First-principles data

When EuCuScSe2S in Cmcm is calculated with r²SCAN, the volume is 21.0 Å^3/atom.
When Cr3W3Os2S8 in P1 is calculated with HISS (remark: doubtful: the cell isn't fully relaxed), the volume is 15.2 Å^3/atom.
When Rb3Y3TiS8 (rubidium yttrium titanium sulfide) in R-3m is calculated with r2SCAN+rVV10, the volume is 27.3 Å^3/atom.
Experiment gives FeLiO7P2 (P21) a volume of 11.51 Å³/atom (diffraction). We ran r2SCAN+U on FeLiO7P2 in P21 and found that its volume is 11.7 Å^3/atom.
As measured, InTaO4 (P2/c) has a volume of 11.98 Å³/atom (diffraction). When wolframite InTaO4 in P2/c is calculated with GGA-PBEsol, the volume is 12.1 Å^3/atom.
We ran GGA-PBEsol on YSc2InN (yttrium scandium indium nitride) in P4/mmm (uniaxial strain ε = +1.5% along [110]) and found that its volume is 18.9 Å^3/atom.
When BaAgO2 (barium silver oxide) in Cmmm is calculated with MACE-MPA-0 (machine-learned potential), the volume is 17.6 Å^3/atom.
When LuCo6Ge6 (lutetium cobalt germanide) in P6/mmm is calculated with r²SCAN, the volume is 13.1 Å^3/atom.
We ran r²SCAN on Ru3Ni2Cu in P4mm (-0.75% biaxial strain in the (001) plane) and found that its volume is 12.3 Å^3/atom.
We ran r²SCAN on MoPt intermetallic in Amm2 and found that its volume is 15.2 Å^3/atom.
When Cd2Be3Te5 (cadmium beryllium telluride) in I-4m2 is calculated with GGA-PBEsol, the volume is 26.5 Å^3/atom.
We ran PET-OMat-S (machine-learned potential) on Sr4Te3 (strontium telluride) in R-3m and found that its volume is 42.0 Å^3/atom.
When NaIrF6 (sodium iridium fluoride) in R-3 is calculated with r²SCAN, the volume is 14.5 Å^3/atom.
We ran rev-vdW-DF2 on GeTe2 in P-3m1 and found that its volume is 27.8 Å^3/atom.
We ran r²SCAN on Cd4STe3 in R3m and found that its volume is 32.7 Å^3/atom.
When SrCaTa2O6 (strontium calcium tantalum oxide) in Pmc21 is calculated with r²SCAN, the volume is 12.7 Å^3/atom.
Experiment gives BaSe3 (P-421m) at ambient pressure a volume of 28.15 Å³/atom (diffraction). We ran PET-MAD-S 1.6 (machine-learned potential) on BaSe3 in P-421m (at 1 GPa) and found that its volume is 28.0 Å^3/atom.
We ran r2SCAN+U on NiHf2O6 (nickel hafnium oxide) in P321 and found that its volume is 11.1 Å^3/atom.
We ran r2SCAN+U+rVV10 on Cu6Mn9O20 in Cm and found that its volume is 10.4 Å^3/atom.
We ran r2SCAN+U on SrCdMnF6 in P42nm and found that its volume is 15.8 Å^3/atom.
We ran r²SCAN on TiSnO4 (titanium tin oxide) in I41md and found that its volume is 11.3 Å^3/atom.
When Mg2PtCu intermetallic in P4/mmm is calculated with r²SCAN, the volume is 15.3 Å^3/atom.
When Ag2NiGaF8 in P2/m is calculated with r2SCAN+U, the volume is 13.4 Å^3/atom.
We ran r²SCAN on CuAgAuZn2 intermetallic in Cmcm and found that its volume is 14.8 Å^3/atom.